Computed values

* hexagonal Hf₅Si₃ (No. 193): r²SCAN charge-current spin polarization P_j (majority spin positive) 0.0 %, lowest intraband plasma frequency over all polarization directions 2.61 eV, maximum plasma frequency over all directions 3.65 eV, resistivity scaling figure of merit ρ_0 × λ 24.1 10⁻¹⁶ Ω m², product of bulk resistivity and mean free path along the most favourable axis 17.1 10⁻¹⁶ Ω m², ρ_0λ along the worst transport axis 30.4 10⁻¹⁶ Ω m²
* mullite-type Bi₂Ga₄O₉: r²SCAN formation energy from the elements -1.82 eV per atom
* tetragonal B₂NAs (No. 115): GGA-PBEsol K_0 206 GPa
* fcc lead: GGA-PBEsol mean atomic volume 30.0 Å³ per atom [experimental value: volume 30.32 Å³/atom (diffraction)]
* cubic K₄H₃Br (No. 221): GGA-PBE K_0 14 GPa
* PbFCl-type CaFBr, neutral vacancy on the Br sublattice, cell size N_atoms = 24: PBEsol+D3 theoretical widest DOS gap near the Fermi level E_F 4.016 eV, theoretical highest occupied to lowest unoccupied eigenvalue gap 0.000 eV
* hexagonal NaPdAs (No. 194): r²SCAN net magnetic moment μ 0.00 Bohr magnetons per atom
* monoclinic ScGaCl₄ (No. 13): r2SCAN+D4 D_calc 2.64 g/cm^3
* L10 PtZn (No. 123), under an applied pressure of 2.5 GPa: optB88-vdW minimum optical phonon frequency ω_min at the Γ point (imaginary modes negative) 152.2 1/cm
* rhombohedral Na₅Ir₃O₁₂ (No. 148): r²SCAN D_calc 6.38 g/cm^3, E_hull (compound itself excluded from the hull) 105 meV/atom, E_coh 4.13 eV per atom, density of states at the Fermi level 0.45 per eV per atom
* tetragonal Li₃Mn₂Fe₃O₈ (No. 111): r²SCAN theoretical band gap E_g 0.00 eV
* zinc-blende InP (F-43m), -1% biaxial strain in the (111) plane: DFT-LDA mean atomic volume 24.6 Å³ per atom [experimental value: unstrained InP (F-43m): volume 25.27 Å³/atom (diffraction)]
* CrReO5 (P4/n): r2SCAN+U maximum magnetic moment on an individual atom 2.18 μB, magnetization 0.00 T, min(E_non-FM) − E_FM -139 meV per magnetic atom
* CsSnH2(HF2)F2 (P-1), no spin: r2SCAN+rVV10 formation energy from the elements -1.79 eV per atom
* trigonal BaGaO(BO₃) (No. 143): r2SCAN, of the electrons alone, at long wavelengths RI 1.756, linear birefringence 0.087
* NaTe (Im-3m): GGA-PBE formation energy from the elements -0.51 eV per atom [experimental value: NaTe (phase not stated): formation enthalpy -173.3 kJ/mol, or -0.8981 eV/atom]
* rhombohedral InAsF₆ (No. 166): r2SCAN+U theoretical band gap E_g 3.95 eV
* monoclinic MgFe₃O₂F₆ (No. 14): PBE+U formation energy from the elements -2.65 eV per atom
* tetragonal ordered ZnS₀.₅Se₀.₅ (No. 115), +4.5% (001) biaxial strain, out-of-plane dimension fixed: GGA-PBEsol (remark: without LO-TO splitting) highest-frequency Γ mode without LO–TO splitting 249 1/cm
* trigonal TiVCN (No. 156): r²SCAN formation energy from the elements -1.08 eV per atom
* InGaO3 (R3m), temperature: 300, carriers: electrons, doping: 19: r²SCAN second-best-axis μ_n at 300 K computed with AMSET 357 cm²/Vs, ratio of POP to total scattering rate for electrons in the pristine crystal at T = 300 K 96 %, electron mobility at n = 10¹⁹ cm⁻³ and 300 K (AMSET) 205 cm²/Vs, n-type electrical conductivity from AMSET at a carrier density of 10¹⁹ cm⁻³ and T = 300 K 328 S/cm, ZT at optimal n-type doping (T = 300 K, assumed κ_L) 0.10, conduction-band deformation potential 6.8 eV
* LaAgBiSb (P4/nmm): r²SCAN formation energy from the elements -0.80 eV per atom
* Ta2MoTc (Fm-3m): r²SCAN ρ(300 K) 5.4 uOhm cm
* orthorhombic Ra₂ZrSe₄ (No. 62): r2SCAN+rVV10 net magnetic moment μ 0.00 Bohr magnetons per atom
* Mn4Al5Cr3O16 (P2): r2SCAN+U E_hull (compound itself excluded from the hull) -1 meV/atom
* ordered GeSe₀.₅Te₀.₅, two-dimensional crystal, in-plane strain: +0.5%, biaxial: r2SCAN+rVV10 E_vac − E_VBM 4.41 eV
* alpha-lithium gallate (No. 166): r²SCAN mean atomic volume 8.8 Å³ per atom [experimental value: LiGaO2 (Pna21): volume 10.75 Å³/atom (diffraction)]
* rhombohedral YScN₂ (No. 166): GGA-PBE theoretical smallest direct band-gap energy E_g,dir 0.70 eV
* FeAl2BO6 (Pmn21): r2SCAN+U maximum magnetic moment on an individual atom 3.85 μB, magnetization 0.00 T, min(E_non-FM) − E_FM -2 meV per magnetic atom
* tetragonal LuMg₂Ga₂ (No. 139): r²SCAN theoretical band gap E_g 0.00 eV
* monoclinic MoReSe₄ (No. 8), two-dimensional crystal, 2-layer: PBE+D3(BJ) cleavage energy E_cl 0.61 J m⁻²
* rhombohedral Y₂GeI₂ (No. 160): r2SCAN+rVV10 net magnetic moment μ 0.00 Bohr magnetons per atom